Researchers measured NpP4S12 (I41/a, Z = 4, 100 K, diffraction) and found that its volume of the conventional unit cell is 1616 Å³, or 23.77 Å³ per atom.
When Mg15Si2Ir5 (P42/n, Z = 4, diffraction) is measured, the volume of the conventional unit cell is 1643 Å³, or 18.67 Å³ per atom.
Researchers measured Tb2CoGa8 (tetragonal Ho2CoGa8 type, P4/mmm, Z = 1, powder XRD) and found that its volume of the conventional unit cell is 198.8 Å³, or 18.07 Å³ per atom.
When Si (Cmcm, 24 atoms per cell, powder X-ray diffraction) is measured, the volume of the conventional unit cell is 515.9 Å³, or 21.49 Å³ per atom.
When CsGdP4O12 (P21/c, 72 atoms per cell, 292 K, diffraction) is measured, the volume of the conventional unit cell is 989.1 Å³, or 13.74 Å³ per atom.
When NiO (rock-salt, Fm-3m, 8 atoms per cell) is measured, the volume of the conventional unit cell is 72.88 Å³, or 9.11 Å³ per atom.
When Cu3Mo2H2O10 (P-1, Z = 1, 296 K, diffraction) is measured, the volume of the conventional unit cell is 207.2 Å³, or 12.19 Å³ per atom.
Researchers measured Ca(FeAs)2 (I4/mmm, Z = 2, powder X-ray diffraction) and found that its volume of the conventional unit cell is 177 Å³, or 17.70 Å³ per atom.
Researchers measured Cs2KBiCl6 (Fm-3m, 40 atoms per cell, powder, joint X-ray and neutron Rietveld refinement) and found that its volume of the conventional unit cell is 1364 Å³, or 34.09 Å³ per atom.
When CsCr3O8 (Pnma, 48 atoms per cell, diffraction) is measured, the volume of the conventional unit cell is 725.9 Å³, or 15.12 Å³ per atom.
Researchers measured RbVI3 (P63cm, Z = 6, diffraction) and found that its volume of the conventional unit cell is 1133 Å³, or 37.76 Å³ per atom.
Researchers measured Pu2Co (Fe2P type, P-62m, 9 atoms per cell) and found that its volume of the conventional unit cell is 190.4 Å³, or 21.15 Å³ per atom.
Researchers measured LiFeAs (anti-PbFCl type, P4/nmm, 6 atoms per cell) and found that its volume of the conventional unit cell is 90.56 Å³, or 15.09 Å³ per atom.
When NpBe13 (NaZn13 type, Fm-3c, 112 atoms per cell) is measured, the volume of the conventional unit cell is 1072 Å³, or 9.57 Å³ per atom.
Researchers measured LaZn13 (NaZn13 type, Fm-3c, 112 atoms per cell, Zn-rich phase boundary) and found that its volume of the conventional unit cell is 1770 Å³, or 15.80 Å³ per atom.
Researchers measured Ta3Au (A15, Pm-3n, 8 atoms per cell) and found that its volume of the conventional unit cell is 142.6 Å³, or 17.82 Å³ per atom.
When GdSF (P4/nmm, Z = 2, diffraction) is measured, the volume of the conventional unit cell is 100.5 Å³, or 16.75 Å³ per atom.
Researchers measured Sr4PtO6 (K4CdCl6 type, R-3c, hexagonal axes, 66 atoms per cell, X-ray diffraction) and found that its volume of the conventional unit cell is 977.7 Å³, or 14.81 Å³ per atom.
Researchers measured BaLa2ZnO5 (tetragonal, I4/mcm, 36 atoms per cell, x-ray powder Rietveld refinement) and found that its volume of the conventional unit cell is 553.8 Å³, or 15.38 Å³ per atom.
When Rb2SeO4 (Pnma, Z = 4, diffraction) is measured, the volume of the conventional unit cell is 537.1 Å³, or 19.18 Å³ per atom.
Researchers measured Cu2Mo3H8C6N6O10 (P-1, 70 atoms per cell, 293 K, diffraction) and found that its volume of the conventional unit cell is 801.6 Å³, or 11.45 Å³ per atom.
When ZnS (wurtzite 2H, P63mc, 4 atoms per cell) is measured, the volume of the conventional unit cell is 78.44 Å³, or 19.61 Å³ per atom.
When Ho3Ga5O12 (garnet, Ia-3d, 160 atoms per cell, single crystal, 298 K) is measured, the volume of the conventional unit cell is 1858 Å³, or 11.61 Å³ per atom.
Researchers measured NaYbS2 (R-3m, hexagonal axes, 12 atoms per cell, diffraction) and found that its volume of the conventional unit cell is 264.8 Å³, or 22.07 Å³ per atom.
Researchers measured BaLi2Mg2Ge2 (R-3m, hexagonal axes, 21 atoms per cell, 298 K, diffraction) and found that its volume of the conventional unit cell is 480.5 Å³, or 22.88 Å³ per atom.
Researchers measured GdH9C6O9 (P21, 50 atoms per cell, 150 K, diffraction) and found that its volume of the conventional unit cell is 488.6 Å³, or 9.77 Å³ per atom.
Researchers measured CaMn(CO3)2 (kutnohorite, R-3, hexagonal axes, 30 atoms per cell) and found that its volume of the conventional unit cell is 332.9 Å³, or 11.10 Å³ per atom.
Researchers measured Al3Li (δ' (L1_2), Pm-3m, 4 atoms per cell, precipitate in Al-Li alloys) and found that its volume of the conventional unit cell is 64.48 Å³, or 16.12 Å³ per atom.
When VC (NaCl type, Fm-3m, Z = 4) is measured, the volume of the conventional unit cell is 73.14 Å³, or 9.14 Å³ per atom.
When K2Fe3P4H4O16 (P21/c, Z = 2, 173 K, diffraction) is measured, the volume of the conventional unit cell is 688.5 Å³, or 11.87 Å³ per atom.
When AlP (F-43m, Z = 4) is measured, the volume of the conventional unit cell is 163 Å³, or 20.37 Å³ per atom.
Researchers measured ZrTe (P-6m2, Z = 1, diffraction) and found that its volume of the conventional unit cell is 47.26 Å³, or 23.63 Å³ per atom.